DFT results

- PtAlCu2 in #119: EAM (force field) volume 13 Å³/atom
- K2MnCl5 in P4/mmm: r2SCAN+U magnetic moment 0.0 μB/atom
- ZrWC in #156: GGA-PBE density of states within about 0.2 eV of the Fermi level 0.521 states/eV per atom, mean Fermi velocity 2.065 10⁵ m/s
- copper containing trace hafnium at 445 °C under an applied −0.8 GPa: LDA (remark: positive pressure is hydrostatic tension) exchange barrier 0.298 eV, solute's relaxation volume 10.6 Å³, attempt frequency 3.88 THz, log10 of the solute's D in cm²/s -14.78
- Tl (thallium metal) in #194: AM05 lowest optical phonon at the zone centre (negative if imaginary) 31.57 cm⁻¹
- K2TiWO6 in #160: r²SCAN volume 12 Å³/atom
- Rb2MnPdCl6 in #123, transition: Néel: PBE force theorem Curie-Weiss temperature by the force theorem -125 K, magnon bandwidth by the force theorem 410 meV, magnon speed by the force theorem 31.4 km/s
- ordered Sc0.5Al0.5N in #156, +1.2% biaxial strain in the (0001) plane: GGA-PBEsol volume 12 Å³/atom
- GdCo2Si2 in #139: r²SCAN density 7.52 g/cm³, cohesive energy 5.29 eV/atom, states at Fermi level 0.41 per eV per atom
- MnBi2Te4, two-dimensional crystal, two layers, parallel, Te over Te: PBE+D3(BJ) largest spin moment on one atom 4.168 μB, binding energy of the two layers 0.247 J/m²
- OsBP5 in #7: r²SCAN calculated band gap 1.1 eV
- VWP2 in #164: r2SCAN, from the optical spectrum plasma energy of the free electrons 4.18 eV
- Y2O2S (yttrium oxysulphide) in #194: r²SCAN magnetic moment 0.0 μB/atom
- LuSbO3 in #148: r2SCAN+rVV10 volume 17 Å³/atom
- LiIrAl2 in Fm-3m: DFT-LDA volume 13 Å³/atom [experiment: volume = 13.54 Å³/atom (diffraction)]
- TaOCl2 (tantalum oxide dichloride) in #12: HSE calculated band gap 1.9 eV